Computed values

Within r2SCAN+rVV10 with independent particles and HSE06's gap, where absorption reaches 1 per μm, CdI2-type germanium diiodide in P-3m1 (using the r2SCAN-rVV10 relaxed structure) is found to have a computed optical bandgap of 2.78 eV. Measurements on it find a band gap of 2.59 eV (optical measurement).
Within G0W0 and the Wannier-Mott model, for the lowest exciton, which may be dark or indirect, tetragonal platinum(II) sulfide (at the r²SCAN equilibrium geometry) (remark: with the binding by the Wannier–Mott model) is found to have a computed optical bandgap of 1.41 eV. In the lab, it shows an optical gap of 0.8 eV (tetragonal, B17, polycrystal).